Calculated properties

SrI2·6H2O in P321 by r2SCAN+rVV10 → electron mass (in the ab plane) 0.38 m_e, electron mass (along c) 0.42 m_e
AlB2-type TiB2 in P6/mmm by LAK → elastic constant C33 475 GPa, elastic constant C44 274 GPa, elastic constant C66 314 GPa [experiment: C33 = 462 GPa (hexagonal), C44 = 260 GPa (single crystal, dynamic resonance), C66 = 302.7 GPa (resonant ultrasound spectroscopy)]